DFT results

Formula & Symmetry & Case & Theory & Result & expt. \\
\hline
LiCaCd & Imm2, no. 44 & - & r2SCAN, from the optical spectrum & free-carrier plasma frequency ω_p 4.68 eV & - \\
ScInN2 & P4/nmm, no. 129 & - & MACE-MPA-0 (machine-learned potential) & polycrystalline shear modulus in the Voigt-Reuss-Hill approximation 102.3 GPa; E_Hill 254.4 GPa; C11 325.5 GPa; C12 65.18 GPa; C13 112.1 GPa; C33 256.9 GPa & - \\
RbSb4O6Cl & P6/mmm, no. 191 & - & r2SCAN+rVV10 & cell volume per atom 22 Å³/atom & - \\
K3Al3S4I4 & C2 & - & GGA-PBE & mass density 2.19 g/cm3; decomposition energy (negative if stable) 65 meV atom⁻¹; cohesion energy 3.33 eV per atom & - \\
LaTc2Si2 & I4/mmm, no. 139 & - & a learned potential, quasi-harmonic to first order, on a structure that the potential relaxed and DFT didn't & α_L (directional avg., 300 K, ML potential) 6.2 10⁻⁶/K; mean α_L (ML potential, 300–1000 K) 6.6 10⁻⁶/K; MLIP-predicted mode-averaged Gruneisen parameter at T = 300 K 1.21; thermal pressure coefficient αK_T at 300 K (MLIP) 2.49 MPa/K; α_a(300 K) from a machine-learned interatomic potential 1.3 10⁻⁶/K; α_b (300 K, MLIP) 1.3 10⁻⁶/K & - \\
calcium manganite (CaMnO3) & I4/mcm, no. 140 & - & r2SCAN+U & maximum spin polarization of the current over all directions 0.0 %; max. AM spin splitting 0.00 eV; mean altermagnetic band splitting 0.000 eV; stabilization energy of the best altermagnetic state over the best non-altermagnetic state -2.0 meV per magnetic atom & - \\
NiPtCu2 & I4/mmm & - & PW91 & mean Fermi speed 3.246 10⁵ m/s & - \\
3R-MoSe2 & R3m & sheet, 3 layers & PET-OMAD-S+D3(BJ) (machine-learned potential) & cleavage energy 0.9 J/m^2 & - \\
Na3LuO2F2 & R-3m, no. 166 & - & r2SCAN meta-GGA & calculated minimum direct band gap 4.34 eV & - \\
K4CdAs2 & R-3m, no. 166 & - & GGA-PBEsol & enthalpy of formation -0.4 eV per atom & - \\
InAlSiSe4 & I-4, no. 82 & - & r2SCAN meta-GGA & cell volume per atom 29 Å³/atom & - \\
AgSeO4 & C2/c, no. 15 & - & r2SCAN meta-GGA & mass density 5.15 g/cm3; cohesion energy 3.26 eV per atom & - \\
RbVMoCl6 & P-6c2 & - & r2SCAN+U+rVV10 & enthalpy of formation -1.6 eV per atom & - \\
ferroferric oxide (Fe3O4) & Pmma, no. 51 & - & r2SCAN+U & cell volume per atom 11 Å³/atom & Fe3O4 (Fd-3m): volume 10.56 Å³/atom (diffraction) \\
Rb2PdC2 & P-3m1 & on the lattice of K2PdC2 & HSE06@PBE & calculated band gap E_g 2.7 eV & Rb2PdC2 (P-3m1): optical gap 2.77 eV (at the absorption edge's inflection point, at an unstated temperature, by diffuse reflectance, on a powder) \\
YNi4Ga & Cmmm, no. 65 & - & r2SCAN meta-GGA & magnetization M 0.0 μB per atom & - \\
K2CoMnO4 & P4mm & - & r2SCAN meta-GGA & magnetization M 0.5 μB per atom & - \\
K3Mn2Cl7 & I4/mmm, no. 139 & - & r2SCAN+U+rVV10 & cell volume per atom 26 Å³/atom & - \\
Lu3C4 & P4/mmm, no. 123 & - & r2SCAN meta-GGA & enthalpy of formation -0.5 eV per atom & - \\
InScO2 & P63/mmc & - & MACE-MPA-0 (machine-learned potential) & minimum optical phonon frequency ω_min at the Γ point (imaginary modes negative) 28.62 cm-1 & - \\
HfNiGe & F-43m, no. 216 & - & GGA-PBE & enthalpy of formation -0.7 eV per atom & - \\
copper iodide (CuI) & F-43m, no. 216 & - & r2SCAN meta-GGA & optical dielectric constant calculated with r2SCAN 5.71 & CuI (zincblende, F-43m): electronic permittivity 5.5 \\
white tin (tin) & - & +2.4% biaxial strain in (001), no Poisson relaxation & GGA-PBE & D(E) averaged from about 0.2 eV below to about 0.2 eV above E_F 0.498 states/eV per atom; mean Fermi speed 12.62 10⁵ m/s & - \\
RbPdAuCl4 & P-1, no. 2 & - & r2SCAN+rVV10 & magnetization M 0.0 μB per atom & - \\